First-principles data

Compound, Symmetry, Case, Method, Result, measured
Mg1 O7 Re1 V1, R3, -, r2SCAN+U, mass density 3.38 g/cm3; E_hull (compound itself excluded from the hull) 82 meV per atom, -
As1 C1 Zr2, P63/mmc, -, r2SCAN meta-GGA, heat of formation -1.14 eV per atom, -
HfTiO4, I-4m2, "(100) surface, 3.9 Å film", HSE06 hybrid DFT, calculated minimum vertical band gap 5.681 eV, -
AlB12C2, Cm, -, r2SCAN meta-GGA, mass density 2.61 g/cm3; E_hull (compound itself excluded from the hull) -11 meV per atom; cohesion energy 6.32 eV per atom, -
Cd2 Se3 Zn1, P3m1, -, rSCAN, calculated minimum vertical band gap 1.000 eV, "Cd2 Se3 Zn1 (alloy, P63mc): band gap = 1.99 eV (295 K, photoluminescence)"
half-Heusler MgPdSb, F-43m, -, DFT (PBEsol), mean atomic volume 20.5 Å^3/atom, -
As1 Te4 Tl1 Yb2, Cmm2, -, r2SCAN meta-GGA, mass density 7.49 g/cm3; cohesion energy 3.23 eV per atom, -
Co2 Fe5 Hf4 Ni1, P2, -, r2SCAN meta-GGA, mean atomic volume 14.2 Å^3/atom, -
Ge1 N2 O1 Si1, P21, -, r2SCAN+rVV10, calculated minimum vertical band gap 4.347 eV, -
Si3 Sn1, R3m, -, DFT (PBEsol), mean atomic volume 23.3 Å^3/atom, -
wurtzite ZnO, P63mc, -0.75% biaxial strain in the (0001) plane, DFT-LDA, CBM effective mass 0.15 m_e, "unstrained ZnO (hexagonal, P63mc): electron mass = 0.27 m_e (300 K)"
Sb3 Si1 Zr2, P-4m2, -, r2SCAN+rVV10, mass density 7.26 g/cm3; E_hull (compound itself excluded from the hull) 4 meV per atom; cohesion energy 4.86 eV per atom; total DOS at the Fermi energy 0.26 per eV per atom, -